{"formula": "NiIrPt6", "sg": "I4/mmm", "xc": "r2SCAN + SOC", "spin magnetisation [T]": 0.26}
{"formula": "V4Co5 intermetallic", "sg": "I4/mmm, No. 139", "xc": "PET-OMat-S (machine-learned potential)", "formation energy [eV per atom]": -0.14}
{"formula": "ZnSc2S4 thiospinel", "case": "Zn_{S}, in the growth that favours it most", "xc": "r2SCAN with HSE06 band edges", "formation energy with Fermi level in mid gap [eV]": 0.80}
{"formula": "Ti2NbSn intermetallic", "sg": "Cmcm, No. 63", "xc": "r2SCAN", "formation energy [eV per atom]": -0.36}
{"formula": "B2 RuAl", "sg": "Pm-3m", "case": "(111) surface, ending in Ru over Al", "xc": "r2SCAN", "work function [eV]": 4.53}
{"formula": "TlSb3S5", "sg": "P2_1/c, No. 14", "xc": "r2SCAN+rVV10", "energy above hull [meV/atom]": 0.0, "cohesive energy [eV/atom]": 3.27, "density [g/cm³]": 5.22, "formation energy with spin-orbit coupling [eV/atom]": -0.341}
{"formula": "ZrRhCu4 intermetallic", "sg": "F-43m, No. 216", "xc": "r2SCAN", "electrons per atom (filled shells, Zr 4d)": 3.2, "band centre from the Fermi level (filled shells, Zr 4d) [eV]": -2.45, "electrons per atom (filled shells, Rh 4d)": 8.5, "band centre from the Fermi level (filled shells, Rh 4d) [eV]": -2.00, "electrons per atom (filled shells, Cu 3d)": 9.7, "band centre from the Fermi level (filled shells, Cu 3d) [eV]": -3.21}
{"formula": "Mg2AgAl intermetallic", "sg": "Fm-3m, No. 225", "xc": "r2SCAN", "magnetic moment [μB per atom]": 0.00}
{"formula": "Cs4AuSF", "sg": "I4mm", "xc": "r2SCAN+rVV10", "volume [Å³ per atom]": 38.2}
{"formula": "PrCuIn intermetallic", "sg": "P-62m, No. 189", "xc": "r2SCAN", "plasma energy [eV]": 2.9, "root mean square Fermi speed [×10⁶ m/s]": 0.34, "states of both spins at Fermi level [per eV per atom]": 0.62, "electron phonon coupling lambda": 0.43, "transport electron phonon coupling": 0.46, "phonon energy below which half of the transport coupling lies [meV]": 10}
{"formula": "alpha-Zn2V2O7", "xc": "r2SCAN", "electronic permittivity": 4.15, "lowest optical vibration at Γ [cm⁻¹]": 74, "highest vibration at Γ, with the longitudinal shift [cm⁻¹]": 997, "lowest polar vibration [cm⁻¹]": 152, "static birefringence": 0.29}
{"formula": "barium telluride BaTe2", "sg": "I4/mcm, No. 140", "xc": "HSE06 + SOC", "undoped conductivity over relaxation time (a, 600 K) [×10¹⁸ per Ω m s]": 0.00041, "undoped conductivity over relaxation time (a, 900 K) [×10¹⁸ per Ω m s]": 0.024, "undoped conductivity over relaxation time (c, 600 K) [×10¹⁸ per Ω m s]": 7.2e-05, "undoped conductivity over relaxation time (c, 900 K) [×10¹⁸ per Ω m s]": 0.0037}
{"formula": "lutetium hafnium oxide Lu2Hf2O7", "sg": "C2/m, No. 12", "case": "holes", "xc": "r2SCAN + SOC", "Seebeck coefficient at 600 K (doping 1e+18 per cm³) [μV/K]": 762, "Seebeck coefficient at 600 K (doping 1e+19 per cm³) [μV/K]": 564, "Seebeck coefficient at 600 K (doping 1e+20 per cm³) [μV/K]": 367, "Seebeck coefficient at 600 K (doping 1e+21 per cm³) [μV/K]": 183}
{"formula": "amorphous La2Hf2O7", "case": "C on O's site, mean over sites", "xc": "HSE06", "remark": "this method missed its lab check; a learned potential made the glass; only 1 of 6 sites gave a value", "vertical level above valence band (charge 0 to -1) [eV]": 3.66, "vertical level below conduction band (charge 0 to -1) [eV]": 1.59}
{"formula": "magnesium gallium aluminum selenide MgGaAlSe4", "sg": "I-4, No. 82", "xc": "r2SCAN+rVV10", "lattice thermal conductivity in its best direction at 300 K by the Boltzmann equation in r2SCAN [W/(m K)]": 9.36}
{"formula": "Cs2GeP2", "sg": "Ibam, No. 72", "case": "-3.6% biaxial strain in the (100) plane", "xc": "PBEsol", "energy relative to the unstrained cell [meV/atom]": 15.44, "mean in-plane stress, positive in tension [GPa]": -2.123}
{"formula": "Ca4SmO(BO3)3", "sg": "Cm, No. 8", "xc": "HSE06", "electronic permittivity": 2.90, "refractive index": 1.70, "birefringence": 0.034, "reflectance below the gap": 0.068, "electronic polarisability [Å³ per formula unit]": 21.0}
{"formula": "Nb2VRh intermetallic", "sg": "Ama2, No. 40", "xc": "r2SCAN", "field gradient Vzz (V) [×10²¹ V/m²]": -0.76, "field gradient's asymmetry (V)": 0.17, "quadrupole coupling size (V) [MHz]": 0.961, "highest NQR line (V) [MHz]": 0.205, "field gradient Vzz (Rh) [×10²¹ V/m²]": 0.72, "field gradient's asymmetry (Rh)": 0.55}
{"formula": "Rh3Ir5Sb8Se6S2", "sg": "R3", "xc": "Meep, on r2SCAN with the gap of HSE06", "wire-grid transmittance at 365 nm [%]": 58}
{"formula": "K3Mn2Br2F5", "sg": "I4/mmm", "xc": "r2SCAN+U", "volume [Å³ per atom]": 19.0}
{"formula": "TaNb2Zn intermetallic", "sg": "P4/mmm, No. 123", "xc": "r2SCAN", "bulk modulus [GPa]": 169}
{"formula": "EuCu5 intermetallic", "sg": "P6/mmm, No. 191", "xc": "r2SCAN", "magnetisation [T]": 0.93, "spin polarisation at Fermi level [%]": 22, "experimental value": "saturation moment per atom 1.167 μB (single crystal, 2 K, saturation magnetisation)"}
{"formula": "K3Cd2SbO6", "sg": "C2/m, No. 12", "case": "V_{O}, site 4i at 0.27 0 0.69", "xc": "DD-RSH-CAM", "remark": "further charges may be stable", "transition level above valence band (+2/+1) [eV]": 3.31, "transition level below conduction band (+2/+1) [eV]": 1.59, "transition level above valence band (+1/0) [eV]": 3.57, "transition level below conduction band (+1/0) [eV]": 1.34}
{"formula": "zinc rhodium fluoride ZnRhF5", "sg": "C2/c, No. 15", "case": "S_{F}, site 4e at 0 0.12 0.25", "xc": "r2SCAN with HSE06 band edges", "zero phonon line (hole capture at charge -1) [eV]": 2.15, "emission peak if radiative (hole capture at charge -1) [eV]": 1.46}